* strontium hexafluoroplumbate(IV) (space group R-3): r2SCAN volume per atom 14 Å³ per atom [lab value: SrPbF6 (P42/mmc): volume = 15.20 Å³/atom (diffraction)]
* fluorite-type silicon(IV) oxide (space group Fm-3m): r2SCAN volume per atom 8 Å³ per atom [lab value: SiO2 (P3221): volume = 12.54 Å³/atom (diffraction)]